Calculated properties

At the r²SCAN level, thorium oxydifluoride (Pm, monoclinic) shows a density of 7.65 g/cm³ and a cohesive energy of 6.92 eV/atom. Experiment gives ThOF2 (phase not stated) a density of 9.1 g/cm³.
According to r²SCAN, K$_{3}$Co$_{4}$F$_{13}$ (I4/mmm, tetragonal) has a density of 3.94 g/cm³ and a cohesive energy of 4.12 eV/atom.
At the HSE06 level, zinc selenite (Pnma, orthorhombic) (remark: without LO-TO splitting) shows a top optical phonon of 822 cm⁻¹.
According to HSE06, KNb(BO$_{3}$)$_{2}$ (R-3, rhombohedral) has a calculated least direct gap of 4.33 eV.
At the LDA level, a free-standing 2D crystal of Pt$_{3}$S$_{2}$Se$_{4}$ (C2/m, monoclinic) (1 layer) shows a surface electron affinity of 4.62 eV.
At the r²SCAN+rVV10 level, Bi$_{2}$MgI$_{2}$ (R-3m, rhombohedral) shows a density of 6.22 g/cm³, an energy above competing phases of 53 meV/atom and a cohesive energy of 2.64 eV/atom.
At the r²SCAN level, strontium imide (Pnma, orthorhombic) shows an energy of formation of -0.79 eV per atom.
According to r²SCAN, CuUN$_{2}$ (R-3m, rhombohedral) (remark: the crystal is unstable) has an energy given off in reacting with ice of 1.51 eV per molecule.
According to r²SCAN, SrCa(TeO$_{3}$)$_{2}$ (P2$_{1}$/c, monoclinic) has a density-of-states mass of the electrons of 4.81 mₑ, an electron mass in the lightest direction of 1.00 mₑ, an electron mass in the heaviest direction of 7.95 mₑ, an electrons' distance to the next band at their edge of 0.21 eV, a density-of-states mass of the holes of 1.89 mₑ and a hole mass in the lightest direction of 0.96 mₑ.
At the SevenNet-l3i5 (machine-learned potential) level, WGeTa (I4mm, tetragonal) (remark: without LO-TO splitting) shows a top optical phonon of 194 cm⁻¹.
At the r²SCAN level, MgTa2O6 (P42/mnm) shows a volume of 11.4 Å³ per atom. In experiments on it, the volume is 11.38 Å³/atom (diffraction).
At the r²SCAN+U+rVV10 level, Fe$_{3}$O$_{2}$Br$_{5}$ (Cm, monoclinic) shows a net moment of 0.00 μB per atom.
According to VASP (PBE+U), calcium in Al$_{12}$Ga$_{24}$N$_{36}$ has a level above the valence edge of 0.8774 eV, a DLTS peak temperature of 385 K, a luminescence energy of 2.53 eV and a radiative electron capture coefficient of 0.167 10⁻¹³ cm³/s.
According to a learned potential, quasi-harmonic to first order, on a structure that the potential relaxed and DFT didn't, Na$_{2}$CrF$_{4}$ (P2$_{1}$/c, monoclinic) has a mean linear thermal expansion at 300 K by a learned potential of 30.4 10⁻⁶/K, a mean Grüneisen parameter at 300 K by a learned potential of 1.53 and a thermal pressure coefficient at 300 K by a learned potential of 4.42 MPa/K.
According to PET-OMat-S (machine-learned potential), TiNbCN (R3m, rhombohedral) has an energy of formation of -1.07 eV per atom.
At the r²SCAN level, MnNi$_{4}$Ga (Cmcm, orthorhombic) shows an energy of formation of -0.27 eV per atom.
At the rSCAN level, B2 MgAg (Pm-3m, cubic) shows a volume of 18.1 Å³ per atom. Experiment gives it a volume of 18.16 Å³/atom (diffraction).
At the r²SCAN level, CaAuSi (Imm2, orthorhombic) shows a volume of 20.0 Å³ per atom.
At the PBEsol level, substitutional Ti on the Sn site (site 2 of 3) in Sn$_{3}$GeO$_{8}$ (P2, monoclinic) (1 in 6) shows a calculated widest gap near the Fermi level of 1.859 eV and a calculated gap between filled and empty levels of 1.859 eV.
According to PBE+D3(BJ), a free-standing 2D crystal of HfSn$_{2}$S$_{6}$ (R-3, rhombohedral) (1 layer) has a cleavage energy of 0.33 J/m².
At the PBE level, Mg$_{2}$SSe (P3m1, trigonal) (at 4 GPa) shows a static permittivity of 6.7.
At the HSE06 level, Cu2Be7Te8 (P-4m2) shows a calculated least direct gap of 2.03 eV.
At the r²SCAN level, RaPdH$_{2}$ (P3$_{1}$21, trigonal) shows a volume of 17.6 Å³ per atom.
According to r²SCAN, LaRu2P2 (I4/mmm) has a volume of 17.9 Å³ per atom.